Calculated properties

HSE12s gives CoPt3 (C2/m) (+3.6% isotropic strain within the (001) plane) a V/N of 15.4 A^3/atom. Experimentally, unstrained CoPt3 (Pm-3m) has a volume of 14.06 Å³/atom (diffraction). DFT-r2SCAN predicts that La2PtAl3 (R-3m) has a La 5d partial density of states at the Fermi level per eV per La atom of 0.61, a La 4f partial density of states at the Fermi level per eV per La atom of 0.084, a Pt 5d partial density of states at the Fermi level per eV per Pt atom of 0.26 and an Al 3p partial density of states at the Fermi level per eV per Al atom of 0.24. DFT-r2SCAN gives defect chalcopyrite CdAl2S4 (I-4) an elastic modulus c11 of 64.2 GPa, an elastic modulus c12 of 29.2 GPa, an elastic modulus c13 of 37.1 GPa, an elastic modulus c33 of 60.1 GPa, an elastic modulus c44 of 34.8 GPa and an elastic modulus c66 of 30.6 GPa. r2SCAN+rVV10 predicts that NaAgSnCl6 (P-31c) has a convex hull distance ΔE_hull of 15 meV atom⁻¹, an atomisation energy per atom of 3.05 eV/atom, a mass density of 3.49 g/cm³ and an E_form (SOC) of -1.305 eV/atom. HISS predicts that ordered Mg0.5Cd0.5CoNiIn (P-4m2) (superlattice with a 1 + 1 repeat) has a calculated E_gap of 0.00 eV. r2SCAN+rVV10 gives C10H10Cl2N2 (C2/c) a main component V_zz of the EFG tensor at Cl of 0.88 ×10²¹ V/m², an asymmetry parameter η of the Cl EFG tensor of 0.86, an unsigned quadrupole coupling constant (QCC) of Cl of 1.73 MHz and a highest-frequency Cl NQR line of 0.967 MHz. DFT-PBEsol predicts that Pt (platinum) (Fm-3m) has a Poisson's ratio (Hill) of 0.394, a longitudinal sound velocity v_l (polycrystalline) of 4.186 km/s, a v_t (polycrystal) of 1.750 km/s and a Debye temperature from elastic constants of 238.9 K. As measured, it has a Poisson's ratio of 0.39, a longitudinal speed of sound of 3.96 km/s (298 K), a transverse speed of sound of 1690 m/s (fcc) and a Debye temperature of 234 K (0 K). r2SCAN+rVV10 gives ZrVTe4 (C2/m) a calculated E_gap of 0.00 eV. DFT-r2SCAN gives WNi5Cu2 (I4/mmm) a colour parameter L* of 85, a CIELAB a* of 1, a CIELAB b* (+ yellow, − blue) of 2 and a metric chroma C*_ab of 2. DFT-PBEsol predicts that Ti4GeSi (P4/mcc) has a lowest optical phonon frequency at Γ (imaginary shown as negative) of 131.2 cm^-1. r2SCAN+rVV10 and r2SCAN predicts that CuAu-ordered In0.5Al0.5As (P-4m2) has a Raman shift Δν̃ of the most intense peak of 75 cm^-1, a percent area of the most intense Raman band of 37, a scattering efficiency of the strongest Raman line of 1700 ×10⁻⁹ per cm per sr, a total Raman efficiency S_tot of 4700 ×10⁻⁹ per cm per sr and an average electronic permittivity ε_el of 9.79. DFT-r2SCAN predicts that RhGe2 (I4/mcm) has an E_form of -0.25 eV/atom. DFT-r2SCAN predicts that the (10-11) surface of Nb5Si3 (P63/mcm) has a workfunction of 3.88 eV. DFT-r2SCAN predicts that Zr2VPt (P4/mmm) has a magnetic moment per atom of 0.00 μB/atom. DFT-r2SCAN gives Ga5N2P2As (R3m) (remark: without LO-TO splitting) a highest Γ-point phonon frequency of 623 cm^-1. DFT-HSE06 gives Zn2TiSnO6 (R3) a mass density of 5.990 g/cm³, a mean NN distance of 1.957 angstrom, an a of 5.188 angstrom, a c of 14.03 angstrom and a mean distance d_avg of the 6 nearest atoms from the Ti site of 1.980 angstrom. DFT-r2SCAN predicts that MgRh6As4 (P-6m2) has a free-carrier plasma frequency of 2.7 eV, an rms Fermi velocity of 0.33 ×10⁶ m/s, a D(E_F) including both spins of 0.40 per eV per atom, a λ of 0.46, an electron-phonon coupling parameter for transport of 0.49 and a phonon energy at 50% of the integrated transport EPC strength λ_tr of 15 meV. r2SCAN+rVV10 predicts that NaTe3 (P-3c1) has a number of electrons in occupied 5s states per Te atom of 1.9, an occupied Te 5s band centre relative to the VBM of -10.83 eV, a number of electrons in occupied 5p states per Te atom of 4.3 and an occupied Te 5p band centre relative to the VBM of -2.42 eV. DFT-r2SCAN gives the Ca5Si3/SiGe(001) contact an energy per unit interface area of 0.00 J/m^2. r2SCAN+rVV10 predicts that Tl3ScPu2Te6 (C2/m) has an E_form of -1.05 eV/atom. DFT-r2SCAN gives Ag3SeF (P21/c) a convex hull distance ΔE_hull of 0.0 meV atom⁻¹, an atomisation energy per atom of 2.98 eV/atom and a mass density of 7.29 g/cm³. DFT-r2SCAN predicts that Cs2Al2Si3O10 (Fdd2) (remark: signs depend on the cell's orientation) has an electronic part of the linear electro-optic coefficient r33 of 0.06 pm/V, an electronic part of the linear electro-optic coefficient r23 of 0.10 pm/V, an electronic part of the linear electro-optic coefficient r13 of -0.12 pm/V, an electronic part of the linear electro-optic coefficient r42 of 0.09 pm/V and an electronic part of the linear electro-optic coefficient r51 of -0.12 pm/V. r2SCAN+rVV10 gives Tl2HCl3 (P-1) an electron effective mass at 5° from the b axis of 0.43 mₑ, a m_e* at 29° from [101] of 0.55 mₑ and a m_e* at 12° from [10−1] of 1.3 mₑ. DFT-r2SCAN predicts that CaRh2P2 (P-3m1) has a main component V_zz of the EFG tensor at P of -0.54 ×10²¹ V/m² and an asymmetry parameter η of the P EFG tensor of 0.00.